Calculated properties

At the HSE06 level, NbLa3N4 (Pmn2_1) shows a sizes of the largest moments within atomic spheres (La) of 0.10 μB.
According to DD-RSH-CAM, N vacancy in h-BN (P63/mmc) (remark: The perfect crystal gains by a distortion that a defect or a carrier set off in another calculation, so it is probably unstable at 0 K, and these numbers are for the undistorted form) has a transition level above valence band (+1/0) of 4.08 eV, a transition level below conduction band (+1/0) of 2.02 eV, a transition level above valence band (0/-1) of 5.12 eV and a transition level below conduction band (0/-1) of 0.97 eV.
According to a hybrid's calculation of manganese's light (HSE06 ΔSCF on r2SCAN+U's structure, scaled to measurement), CaSiF6 (P-31c) has an energy of Mn²⁺'s emission of 2.48 eV.
According to r²SCAN, Au5CuMg2 (Pbam) has a quadrupole coupling size (Cu) of 8.78 MHz and a highest NQR line (Cu) of 4.43 MHz.
At the r²SCAN level, Pd3Sb (Pmmn) shows a field gradient Vzz (Sb) of 2.72 ×10²¹ V/m², a field gradient's asymmetry (Sb) of 0.87, a quadrupole coupling size (Sb) of 35.7 MHz and a highest NQR line (Sb) of 9.65 MHz.
According to HSE06, AuPd5V2 (I4/mmm) (remark: not the ground state; doubtful: it includes the strain energy of another functional's geometry) has a formation energy of -0.49 eV/atom.
At the r2SCAN+rVV10 with HSE06 band edges level, a Cu interstitial (Cu(i)) in SI2O6 (C2/c) (in equilibrium with the phases into which the crystal would decompose) (remark: further charges may be stable) shows a formation energy with Fermi level at valence band top (charge +2) of -0.74 eV and a formation energy with Fermi level at valence band top (charge +1) of 0.82 eV.
According to r2SCAN+U, W2O13P3 (P-1) has an electron mass (along a) of 2.3 m_e and an electron mass (at 5° from c) of 25 m_e.
According to r²SCAN, AuPt2RhBa6 (R3) has a formation energy of -0.58 eV/atom.
According to r²SCAN, Fe4NbTa (F-43m) has a states at the Fermi level per eV per atom of its element (Ta 5d) of 1.43, a states at the Fermi level per eV per atom of its element (Nb 4d) of 1.86 and a states at the Fermi level per eV per atom of its element (Fe 3d) of 0.62.
According to r²SCAN, Sn3Au3K (Pmmn) has an absorption of a small sphere in water (400 to 700 nm) of 15 μm²/μm³ and an absorption of a small sphere in water (700 to 1350 nm) of 4.0 μm²/μm³.
At the PET-OMat-S (machine-learned potential) level, Ca2Zn3CdGa2Al2 (C2) shows a transverse speed of sound in a polycrystal of 2.427 km/s and an elastic Debye temperature of 294.2 K.
Experiment gives FeCl2·2H2O (C2/m) a refractive index of 1.633 (at 589 nm, middle principal value, optical data). At the HSE06 level, FeCl2·2H2O (C2/m) shows an electronic permittivity of 2.80, a refractive index of 1.67, a birefringence of 0.106, a reflectance below the gap of 0.063 and an electronic polarisability of 9.75 Å³ per formula unit.
According to r²SCAN, InPd3Sr2As4 (P-4m2) has a quadrupole coupling size (In) of 46.1 MHz and a highest NQR line (In) of 7.68 MHz.
At the r²SCAN level, CuAgSr2 (R3m) shows a formation energy of -0.14 eV/atom.
At the HSE06 with spin–orbit coupling level, electrons in Na2Ba2B10O17(OH)2 (C2) shows a highest power factor over relaxation time (300 K) of 3.3 ×10¹⁰ W/(m K² s), a highest power factor over relaxation time (600 K) of 8.8 ×10¹⁰ W/(m K² s) and a highest power factor over relaxation time (900 K) of 15 ×10¹⁰ W/(m K² s).
At the r²SCAN level, RhTi3Zr2 (R-3m) (remark: metallic, and in good metals electrons carry most of the heat) shows a bulk over shear modulus of 2.57, a longitudinal sound speed of 5.56 km/s, a transverse sound speed of 2.81 km/s, a mean sound speed of 3.15 km/s, a Debye temperature of 356 K and a minimum lattice thermal conductivity of 0.90 W/(m K).
Experimentally, CdSO4 (orthorhombic, Pmn21) has a formation enthalpy of -933 kJ/mol (298 K). According to r²SCAN, CdSO4 (Cmcm) has a formation energy of -1.53 eV/atom.
According to r²SCAN, PuB2 (P6/mmm) has an interband ε2 (3 eV) of 14 and an interband ε2 (5 eV) of 7.5.
According to r2SCAN+rVV10, Pnma SrH2(001) on P42/mnm TiO2(110) has a work of separation of 1.01 J/m², a shortest distance across of 1.84 Å and an interface dipole of -1.75 eV.
At the HSE06 level, PbS (Cmcm) (at 8 GPa) shows a median energy of the optical transitions of 3.721 eV.
According to r²SCAN, ZnRhNiGe (I-4m2) has a plasma frequency of 6.04 eV, a rms Fermi velocity of 7.08 ×10⁵ m/s, a resistivity times mean free path of 10.4 ×10⁻¹⁶ Ω m², a lowest plasma frequency of 4.89 eV, a highest plasma frequency of 7.84 eV and a resistivity times mean free path along best axis of 6.34 ×10⁻¹⁶ Ω m².
According to r2SCAN+rVV10 with HSE06 band edges, NaCl(100) (Fm-3m) on top of KI(110) (Fm-3m), lattice match 2 has a valence offset (film less substrate) of -1.45 eV and a conduction offset (film less substrate) of 0.523 eV.
At the r2SCAN+rVV10 level, RuZnP2O7 (P2_1/c) shows a bulk modulus of 150 GPa.